Computed values

When the (001) surface of BaTeO4 (P21/c) (6.8 Å film) is calculated with GGA-PBEsol, the surface ionization energy is 5.4 eV. We ran r²SCAN with HSE06 band edges on F on O's site in LiNbO2 (P63/mmc) (remark: further charges may be stable) and found that its emission width at 300 K (hole capture at charge 0) is 0.49 eV. When the As(3d) photoemission peak of keutschite (AgAsCu2S4) (reference: arsenic, in space group 166) is calculated with r²SCAN, the binding energy from the valence band top is 42.90 eV, the binding energy shift is 1.20 eV, the initial state part of the shift is 1.13 eV and the screening part of the shift is 0.07 eV. When Mg vacancy in Ba2MgAs2 (Cmc21) is calculated with r²SCAN+rVV10 with HSE06 band edges, the unpaired electrons (charge -1) is 1 and the unpaired electrons (charge -2) is 0.00. We ran r²SCAN on monoclinic BiF5Ge (C2/c, No. 15) and found that its lattice constant a is 8.764 Å, its lattice constant b is 7.375 Å, its lattice constant c is 8.631 Å, its density is 4.760 g/cm³, its mean distance to the nearest neighbour is 2.060 Å and its β of the conventional cell is 109.6 °. We ran r²SCAN on orthorhombic In5Rh (Pmma, No. 51) and found that its unscreened plasma energy of free electrons is 5.04 eV, its least unscreened plasma energy over polarisations is 3.88 eV, its lowest plasmon is 12.18 eV, its plasmonic quality −ε1/ε2 at 633 nm is 0.54, its sunlight absorbed by an opaque piece is 30 % and its daylight through a 10 nm film is 15 %. We ran HSE on orthorhombic Cu3Er2RbS5 (Cmcm, No. 63) (remark: 4f levels left out) and found that its computed band gap is 2.5 eV. When cubic Al3Cr (Pm-3m, No. 221) is calculated with r²SCAN, the plasma frequency is 5.50 eV, the rms Fermi velocity is 7.37 ×10⁵ m/s, the resistivity times mean free path is 12.9 ×10⁻¹⁶ Ω m² and the spin polarisation of current is -15 %. When monoclinic InNa3O6SnV (C2, No. 5) (start: HSE06) is calculated with spin-polarised G₀W₀@HSE06, the margin from the conduction edge up to the lowest empty d level by G0W0 from HSE06 is 3.62 eV. When a cubic Ag(111)/cubic Al(111) stack is calculated with r²SCAN+rVV10, the work of separation is 2.32 J/m², the shortest distance across is 2.76 Å and the contact potential is 0.499 eV. We ran r²SCAN on monoclinic AgGa2Sr8 (C2/m, No. 12) and found that its bulk over shear modulus is 1.74, its longitudinal sound speed is 2.97 km/s, its transverse sound speed is 1.69 km/s, its mean sound speed is 1.88 km/s, its Debye temperature is 166 K and its minimum lattice thermal conductivity is 0.31 W/(m K). We ran r²SCAN+U+rVV10 on monoclinic Co3Li4O16Sb2Ti3 (Cm, No. 8) and found that its magnetic moment is 0.0 μB/atom. When tetragonal Ge6La3N11 (P4bm, No. 100) (gap: HSE06, wavelength: 589, thickness: 500) is calculated with r²SCAN with independent particles and HSE06's gap, at 589 nm, the refractive index at 589 nm, if that lies below the direct gap is 2.34 and the birefringence at 589 nm, if that lies below the direct gap is 0.045. When tetragonal AlMgPd4Sc2 (P4/mmm, No. 123) is calculated with r²SCAN, the absorption of a small sphere in water (400 to 700 nm) is 30 μm²/μm³ and the absorption of a small sphere in water (700 to 1350 nm) is 4.4 μm²/μm³. We ran HSE on trigonal F6KMoSr (P-31c, No. 163) and found that its sizes of the largest moments within atomic spheres (Mo) is 1.76 μB. We ran r²SCAN+U on a neutral O vacancy in orthorhombic YFeO3 (Pnma) (site 8d at 0.2 0.56 0.69, O-rich) and found that its change of net moment is 0.0 μB. We ran r²SCAN+rVV10 shifted to the HSE06 gap on orthorhombic BaCuSbSe3 (Pbam, No. 55) and found that its refractive index at 589 nm (along a) is 3.23, its refractive index at 589 nm (along b) is 3.20 and its refractive index at 589 nm (along c) is 3.24. We ran r²SCAN on bandylite (BClCuH4O4) and found that its volume is 10 Å³/atom. Experiment gives it a volume of 9.67 Å³/atom (diffraction). We ran r²SCAN on tetragonal Co2Hf3Zn (P4/mmm, No. 123) and found that its states at Fermi level with spin-orbit coupling is 0.35 per eV per atom and its cohesive energy with spin-orbit coupling is 5.15 eV/atom. We ran r²SCAN+rVV10 on trigonal S2SeSn3 (P-3m1, No. 164) and found that its permittivity at 633 nm (ε1) is 20 and its permittivity at 633 nm (ε2) is 31. When cubic Nd3O12Sb5 (I-43m, No. 217) is calculated with r²SCAN, the mean phonon frequency (Nd) is 140 cm-1, the mean phonon frequency (Sb) is 164 cm-1 and the mean phonon frequency (O) is 395 cm-1. We ran BLYP on monoclinic Cu3KS2 (C2/m, No. 12) (remark: it relaxed far from the starting structure) and found that its volume is 21 Å³/atom. In the lab, it shows a volume of 18.23 Å³/atom (diffraction). We ran r²SCAN+U on Sr3NiInO6 (C2/c) and found that its energy above hull is 0.0 meV/atom and its density is 5.93 g/cm³. We ran r²SCAN+rVV10 on Ba6As2PN (P21/c) and found that its elastic constant (C46) is 2.0 GPa. We ran r²SCAN on Tb2CuGe6 (Amm2) and found that its interband ε2 (3 eV) is 16 and its interband ε2 (5 eV) is 8.6. When trigonal AgO6VW (P-31c, No. 163) is calculated with r²SCAN, the energy above hull is 94 meV/atom, the cohesive energy is 5.58 eV/atom, the density is 6.68 g/cm³ and the formation energy with spin-orbit coupling is -1.957 eV/atom. When a substitutional N impurity at the O site (N_O) in cubic La3O6Y (Ia-3, No. 206) is calculated with HSE (remark: further charges may be stable), the emission width at 300 K (electron capture at charge 0) is 0.59 eV. When Au(111) on top of Al2O3(100) (β-gallia type) is calculated with r²SCAN+rVV10 with HSE06 band edges, the electron barrier is 3.64 eV. In experiments on Au on Al2O3 (amorphous), the Schottky barrier for electrons is 4.1 eV (ALD film on (100) Si, not crystallized, internal photoemission). We ran BEEF-vdW on monoclinic Co2Ni3Pd3 (P2/m, No. 10) and found that its magnetic moment is 0.8 μB/atom. We ran HSE on monoclinic CdF8Sb2 (C2/c, No. 15) and found that its computed band gap is 5.2 eV. When tetragonal CoNi3Sc6Zn2 (I4mm, No. 107) (+1.6% biaxial strain in the (001) plane) is calculated with GGA-PBEsol (remark: without LO-TO splitting), the highest zone-center phonon is 277 cm-1. When Al4N3P (P3m1) is calculated with HSE, the lowest optical phonon at the zone centre (negative if imaginary) is 107.8 cm⁻¹.